Computed values

At the r2SCAN+U level, K3Cr3TiO8 (space group R-3m) shows a basal-plane hole effective mass of 4.6 m₀.
At the r2SCAN+rVV10 level, BaIn2Bi (space group Cmcm) shows an atomic volume of 33.9 Å3/atom.
According to r2SCAN+rVV10, an orthorhombic RuB2(110)/rhombohedral PrAlO3(01-12) stack has a shortest interatomic distance across the interface of 1.38 Å.
According to r2SCAN meta-GGA, ScSi(010)/Si(001) contact with Ga dopant atoms on interfacial Si sites (areal density 1.69 × 10¹⁴ cm⁻²) (remark: the Fermi level reaches a band edge; a lone dopant may differ; an idealized interface; this method failed its lab check) has an electron barrier change due to interface doping, ΦBn(doped) − ΦBn(clean) of 0.04 eV.
According to DD-RSH-CAM, N at the O position (NO) in Ca3Al2Si3O12 (space group Ia-3d) (remark: further charges may be stable) has an ε(0/−) − Ev of 4.81 eV and an Ec − ε(0/−) of 4.37 eV.
At the PET-OMat-S+D3(BJ) (machine-learned potential) level, BaMg2SeS2 (space group Immm) (uniaxial strain ∥ [001]: -1.5%) shows a strain energy of 1.486 meV atom⁻¹ and a uniaxial normal stress (compression negative) of -1.358 GPa.
According to GGA-PBEsol, Ca5Ir2ICl (space group I4/mcm) has a total magnetic moment per atom of 0.00 μB/atom.
According to r2SCAN meta-GGA, Mg2RhAg (space group P4/mmm) has a plasma frequency ωp of 6.04 eV, a root mean square (RMS) electron velocity on the Fermi surface of 8.66 ×10⁵ m/s, a figure of merit ρ0λ of 12.1 ×10⁻¹⁶ Ω m², a lowest plasma frequency ωp of 5.48 eV, an ωp,max of 7.02 eV and a ρλ product along the best axis of 8.86 ×10⁻¹⁶ Ω m².
At the r2SCAN meta-GGA level, CeVO4Cl (space group C2/m) shows an energy above the convex hull of 0.0 meV atom⁻¹, a cohesive energy of 5.92 eV/atom and a crystal density of 4.15 g cm⁻³.
According to SevenNet-l3i5 (machine-learned potential), TaPd2 (space group Immm) (-2.25% equibiaxial strain in (100)) has an atomic volume of 15.9 Å3/atom. In experiments on unstrained TaPd2 (Immm), the volume is 15.36 Å³/atom (diffraction).
According to r2SCAN meta-GGA, strontium metaantimonate (SrSb2O6) (space group P63/mcm) has an energy separation between the two highest valence bands of 0.14 eV.
According to r2SCAN+rVV10, amorphous In2Ga2ZnO7 (remark: a learned potential made the glass; this method failed its lab check; its conductivities tend to be low) has a κ at room temperature in the Allen-Feldman model of 0.789 W m-1 K-1 and a thermal diffusivity α at room temperature of 0.308 mm²/s.
At the GGA-PBEsol level, WRu3 (space group P4/mmm) shows a bulk modulus of 334 GPa.
At the r2SCAN meta-GGA level, La2CrC2 (space group P42/mnm) shows an EFG tensor eigenvalue Vzz for La of -18.8 ×10²¹ V/m², a La-site field-gradient asymmetry parameter of 0.47, an abs(CQ) for La of 93.7 MHz, a highest pure quadrupole resonance frequency of lanthanum of 19.6 MHz, an EFG tensor eigenvalue Vzz for Cr of -2.72 ×10²¹ V/m² and a Cr-site field-gradient asymmetry parameter of 0.15.
At the PET-OMat-S (machine-learned potential) level, Pd9InSn2 (space group P-3m1) shows an atomic volume of 16.5 Å3/atom.
At the r2SCAN meta-GGA level, Y7Co2Bi2 (space group Imm2) shows a 4d-projected local density of states at the Fermi level per eV per yttrium atom of 0.67, a 3d-projected local density of states at the Fermi level per eV per cobalt atom of 0.25, a 6s-projected local density of states at the Fermi level per eV per bismuth atom of 0.012 and a 6p-projected local density of states at the Fermi level per eV per bismuth atom of 0.41.